DFT (r2SCAN) predicts that RhPd$_3$As$_8$ (space group R-3, #148) has a ΔE$_{hull}$ of 17 meV atom⁻¹, an energy of cohesion of 3.77 eV atom⁻¹, an electronic density of states at the Fermi level N(E$_F$) of 0.37 per eV per atom, a bare electronic specific heat coefficient γ of 10.3 mJ/(mol K²) and a density ρ of 7.83 g/cm³. DFT (r2SCAN) gives CaCu$_5$Ge$_2$ (space group Immm, #71) a ΔE$_{hull}$ of 95 meV atom⁻¹, an energy of cohesion of 3.83 eV atom⁻¹, an electronic density of states at the Fermi level N(E$_F$) of 0.35 per eV per atom, a bare electronic specific heat coefficient γ of 6.72 mJ/(mol K²) and a density ρ of 6.79 g/cm³. DFT (r2SCAN) predicts that Sr3CaIr8 (space group R3m) has a ΔE$_{hull}$ of 50 meV atom⁻¹, an energy of cohesion of 5.74 eV atom⁻¹, an electronic density of states at the Fermi level N(E$_F$) of 0.64 per eV per atom, a bare electronic specific heat coefficient γ of 18.2 mJ/(mol K²), a density ρ of 13.6 g/cm³ and a ΔE$_f$ with SOC of -0.379 eV atom⁻¹. DFT (r2SCAN) predicts that Yb$_2$IrGe$_2$ (space group C2/m, #12) has a ΔE$_{hull}$ of 0.0 meV atom⁻¹, an energy of cohesion of 4.66 eV atom⁻¹, an electronic density of states at the Fermi level N(E$_F$) of 1.63 per eV per atom, a bare electronic specific heat coefficient γ of 19.20 mJ/(mol K²), a density ρ of 11.03 g/cm³ and a ΔE$_f$ with SOC of -0.895 eV atom⁻¹. DFT (r2SCAN) predicts that La$_2$Ru$_2$B$_2$C (space group C2/m, #12) has a ΔE$_{hull}$ of 52 meV atom⁻¹, an energy of cohesion of 6.24 eV atom⁻¹, an electronic density of states at the Fermi level N(E$_F$) of 0.45 per eV per atom, a bare electronic specific heat coefficient γ of 7.49 mJ/(mol K²) and a density ρ of 7.21 g/cm³. DFT (r2SCAN) predicts that La$_3$Au$_3$In$_8$ (space group C2/m, #12) has a ΔE$_{hull}$ of 46 meV atom⁻¹, an energy of cohesion of 3.55 eV atom⁻¹, an electronic density of states at the Fermi level N(E$_F$) of 0.40 per eV per atom, a bare electronic specific heat coefficient γ of 13.2 mJ/(mol K²), a density ρ of 9.15 g/cm³ and a ΔE$_f$ with SOC of -0.618 eV atom⁻¹. DFT (r2SCAN) gives Sc$_4$Ru$_2$PtIn (space group R-3m, #166) a ΔE$_{hull}$ of 81 meV atom⁻¹, an energy of cohesion of 5.37 eV atom⁻¹, an electronic density of states at the Fermi level N(E$_F$) of 0.31 per eV per atom, a bare electronic specific heat coefficient γ of 5.84 mJ/(mol K²), a density ρ of 8.03 g/cm³ and a ΔE$_f$ with SOC of -0.764 eV atom⁻¹. r²SCAN+U predicts that NiFeIrO$_6$ (space group P-31c, #163) has a ΔE$_{hull}$ of 139 meV atom⁻¹, an electronic density of states at the Fermi level N(E$_F$) of 0.36 per eV per atom, a bare electronic specific heat coefficient γ of 7.65 mJ/(mol K²), a density ρ of 7.17 g/cm³ and a ΔE$_f$ with SOC of -1.020 eV atom⁻¹. DFT (r2SCAN) predicts that Sc$_2$WMn$_5$B$_2$ (space group P4/mbm, #127) has a ΔE$_{hull}$ of 107 meV atom⁻¹, an energy of cohesion of 4.67 eV atom⁻¹, an electronic density of states at the Fermi level N(E$_F$) of 0.49 per eV per atom, a bare electronic specific heat coefficient γ of 11.5 mJ/(mol K²), a density ρ of 7.37 g/cm³ and a ΔE$_f$ with SOC of -0.210 eV atom⁻¹. DFT (r2SCAN) gives Sc$_2$MnGeSi (space group C2/m, #12) a ΔE$_{hull}$ of 0.0 meV atom⁻¹, an energy of cohesion of 4.74 eV atom⁻¹, an electronic density of states at the Fermi level N(E$_F$) of 0.35 per eV per atom, a bare electronic specific heat coefficient γ of 4.10 mJ/(mol K²) and a density ρ of 4.65 g/cm³. r²SCAN+rVV10 predicts that Ba$_6$PtAs$_2$N (space group P2$_1$/c, #14) has a ΔE$_{hull}$ of 63 meV atom⁻¹, an energy of cohesion of 4.04 eV atom⁻¹, an electronic density of states at the Fermi level N(E$_F$) of 0.09 per eV per atom, a bare electronic specific heat coefficient γ of 2.1 mJ/(mol K²), a density ρ of 5.74 g/cm³ and a ΔE$_f$ with SOC of -0.982 eV atom⁻¹. r²SCAN+rVV10 predicts that SrAg$_2$Sb$_2$ (space group I4/mmm, #139) has a ΔE$_{hull}$ of 66 meV atom⁻¹, an energy of cohesion of 3.23 eV atom⁻¹, an electronic density of states at the Fermi level N(E$_F$) of 0.43 per eV per atom, a bare electronic specific heat coefficient γ of 5.10 mJ/(mol K²), a density ρ of 6.97 g/cm³ and a ΔE$_f$ with SOC of -0.455 eV atom⁻¹. DFT (r2SCAN) gives Cu3S2 (space group R32) a ΔE$_{hull}$ of 46 meV atom⁻¹, an energy of cohesion of 3.74 eV atom⁻¹, an electronic density of states at the Fermi level N(E$_F$) of 0.54 per eV per atom, a bare electronic specific heat coefficient γ of 6.35 mJ/(mol K²) and a density ρ of 5.60 g/cm³. DFT (r2SCAN) predicts that La$_4$PdAl (space group P2$_1$/m, #11) has a ΔE$_{hull}$ of 53 meV atom⁻¹, an energy of cohesion of 4.31 eV atom⁻¹, an electronic density of states at the Fermi level N(E$_F$) of 1.00 per eV per atom, a bare electronic specific heat coefficient γ of 14.10 mJ/(mol K²) and a density ρ of 6.46 g/cm³. DFT (r2SCAN) predicts that LaCo$_2$Al$_2$B (space group P4/mmm, #123) has a ΔE$_{hull}$ of 104 meV atom⁻¹, an energy of cohesion of 4.86 eV atom⁻¹, an electronic density of states at the Fermi level N(E$_F$) of 0.42 per eV per atom, a bare electronic specific heat coefficient γ of 5.94 mJ/(mol K²) and a density ρ of 5.82 g/cm³. DFT (r2SCAN) predicts that Cm$_6$OsO$_{12}$ (space group R-3, #148) has a ΔE$_{hull}$ of 0.0 meV atom⁻¹, an energy of cohesion of 6.47 eV atom⁻¹, an electronic density of states at the Fermi level N(E$_F$) of 0.67 per eV per atom, a bare electronic specific heat coefficient γ of 1.90 ×10⁻⁴ k_B/K per atom, a density ρ of 11.21 g/cm³ and a net magnetic moment of 0.00 μB per formula unit. DFT (r2SCAN) predicts that Tl$_2$GaCrO$_6$ (space group C2/m, #12) has a ΔE$_{hull}$ of 131 meV atom⁻¹, an energy of cohesion of 4.23 eV atom⁻¹, an electronic density of states at the Fermi level N(E$_F$) of 0.02 per eV per atom, a bare electronic specific heat coefficient γ of 0.6 mJ/(mol K²), a density ρ of 9.30 g/cm³ and a ΔE$_f$ with SOC of -1.460 eV atom⁻¹. DFT (r2SCAN) predicts that Y2Pt6Ge (space group C2/m) has a ΔE$_{hull}$ of 8 meV atom⁻¹, an energy of cohesion of 6.17 eV atom⁻¹, an electronic density of states at the Fermi level N(E$_F$) of 0.36 per eV per atom, a bare electronic specific heat coefficient γ of 7.65 mJ/(mol K²), a density ρ of 14.56 g/cm³ and a ΔE$_f$ with SOC of -0.996 eV atom⁻¹. DFT (r2SCAN) predicts that Ac$_2$Al$_3$Si (space group Pmm2, #25) has a ΔE$_{hull}$ of 0.0 meV atom⁻¹, an energy of cohesion of 4.32 eV atom⁻¹, an electronic density of states at the Fermi level N(E$_F$) of 0.38 per eV per atom, a bare electronic specific heat coefficient γ of 5.40 mJ/(mol K²), a density ρ of 5.87 g/cm³ and a ΔE$_f$ with SOC of -0.569 eV atom⁻¹. DFT (r2SCAN) gives Sc$_2$GaGe$_2$ (space group P4/mbm, #127) a ΔE$_{hull}$ of 60 meV atom⁻¹, an energy of cohesion of 4.40 eV atom⁻¹, an electronic density of states at the Fermi level N(E$_F$) of 0.46 per eV per atom, a bare electronic specific heat coefficient γ of 5.45 mJ/(mol K²) and a density ρ of 5.48 g/cm³. DFT (r2SCAN) predicts that LaSc$_2$Pd$_3$ (space group P4/mmm, #123) has a ΔE$_{hull}$ of 40 meV atom⁻¹, an energy of cohesion of 4.89 eV atom⁻¹, an electronic density of states at the Fermi level N(E$_F$) of 0.81 per eV per atom, a bare electronic specific heat coefficient γ of 11.46 mJ/(mol K²) and a density ρ of 7.64 g/cm³. r²SCAN+rVV10 gives SrIrSi (space group P4/nmm, #129) a ΔE$_{hull}$ of 0.0 meV atom⁻¹, an energy of cohesion of 5.59 eV atom⁻¹, an electronic density of states at the Fermi level N(E$_F$) of 0.44 per eV per atom, a bare electronic specific heat coefficient γ of 3.09 mJ/(mol K²), a density ρ of 7.09 g/cm³ and a ΔE$_f$ with SOC of -0.782 eV atom⁻¹. DFT (r2SCAN) gives Pt$_8$Cu$_2$Sn (space group C2/m, #12) a ΔE$_{hull}$ of 56 meV atom⁻¹, an energy of cohesion of 5.32 eV atom⁻¹, an electronic density of states at the Fermi level N(E$_F$) of 0.75 per eV per atom, a bare electronic specific heat coefficient γ of 19.5 mJ/(mol K²), a density ρ of 18.1 g/cm³ and a ΔE$_f$ with SOC of -0.161 eV atom⁻¹. DFT (r2SCAN) predicts that BaIr$_3$Si$_7$ (space group R-3c, #167) has a ΔE$_{hull}$ of 121 meV atom⁻¹, an energy of cohesion of 5.59 eV atom⁻¹, an electronic density of states at the Fermi level N(E$_F$) of 0.28 per eV per atom, a bare electronic specific heat coefficient γ of 7.3 mJ/(mol K²), a density ρ of 8.51 g/cm³ and a ΔE$_f$ with SOC of -0.482 eV atom⁻¹. DFT (r2SCAN) gives Zr$_2$Ir$_3$Al$_9$ (space group Cmcm, #63) a ΔE$_{hull}$ of 0.0 meV atom⁻¹, an energy of cohesion of 5.55 eV atom⁻¹, an electronic density of states at the Fermi level N(E$_F$) of 0.10 per eV per atom, a bare electronic specific heat coefficient γ of 3.5 mJ/(mol K²), a density ρ of 7.54 g/cm³ and a ΔE$_f$ with SOC of -0.888 eV atom⁻¹. DFT (r2SCAN) predicts that Ti$_2$Ni$_2$RhPtAl$_2$ (space group P-4m2, #115) has a ΔE$_{hull}$ of 30 meV atom⁻¹, an energy of cohesion of 5.45 eV atom⁻¹, an electronic density of states at the Fermi level N(E$_F$) of 0.36 per eV per atom, a bare electronic specific heat coefficient γ of 6.80 mJ/(mol K²), a density ρ of 8.58 g/cm³ and a ΔE$_f$ with SOC of -0.827 eV atom⁻¹. DFT (r2SCAN) predicts that Mg$_2$Ni$_3$Si$_2$ (space group Pmma, #51) has a ΔE$_{hull}$ of 60 meV atom⁻¹, an energy of cohesion of 4.23 eV atom⁻¹, an electronic density of states at the Fermi level N(E$_F$) of 0.37 per eV per atom, a bare electronic specific heat coefficient γ of 6.16 mJ/(mol K²) and a density ρ of 4.72 g/cm³. DFT (r2SCAN) predicts that Li$_9$SrCd$_3$ (space group C2/m, #12) has a ΔE$_{hull}$ of 11 meV atom⁻¹, an energy of cohesion of 1.63 eV atom⁻¹, an electronic density of states at the Fermi level N(E$_F$) of 0.38 per eV per atom, a bare electronic specific heat coefficient γ of 11.7 mJ/(mol K²) and a density ρ of 2.81 g/cm³. DFT (r2SCAN) predicts that Sc$_6$Ni$_2$Zn (space group Immm, #71) has a ΔE$_{hull}$ of 8 meV atom⁻¹, an energy of cohesion of 4.20 eV atom⁻¹, an electronic density of states at the Fermi level N(E$_F$) of 0.92 per eV per atom, a bare electronic specific heat coefficient γ of 19.53 mJ/(mol K²) and a density ρ of 4.27 g/cm³. DFT (r2SCAN) predicts that Zr6TiNb (space group I4/mmm) has a ΔE$_{hull}$ of 91 meV atom⁻¹, an energy of cohesion of 5.57 eV atom⁻¹, an electronic density of states at the Fermi level N(E$_F$) of 1.40 per eV per atom, a bare electronic specific heat coefficient γ of 26.48 mJ/(mol K²) and a density ρ of 6.51 g/cm³. DFT (r2SCAN) predicts that Sc2Zr (space group C2/m) has a ΔE$_{hull}$ of 17 meV atom⁻¹, an energy of cohesion of 4.57 eV atom⁻¹, an electronic density of states at the Fermi level N(E$_F$) of 0.96 per eV per atom, a bare electronic specific heat coefficient γ of 6.78 mJ/(mol K²) and a density ρ of 4.13 g/cm³. DFT (r2SCAN) predicts that cubic ReO$_3$ (space group Pm-3m, #221) has a ΔE$_{hull}$ of 0.0 meV atom⁻¹, an energy of cohesion of 5.78 eV atom⁻¹, an electronic density of states at the Fermi level N(E$_F$) of 0.21 per eV per atom, a bare electronic specific heat coefficient γ of 1.96 mJ/(mol K²), a density ρ of 7.40 g/cm³ and a ΔE$_f$ with SOC of -1.752 eV atom⁻¹. Measurements on it find a Sommerfeld coefficient of 2.8 mJ/(mol K²) (below 4 K, by quasi-adiabatic calorimetry, on a single crystal), a density of 7.4 g/cm³ and a formation enthalpy of -610.9 kJ/mol (cubic, 298 K).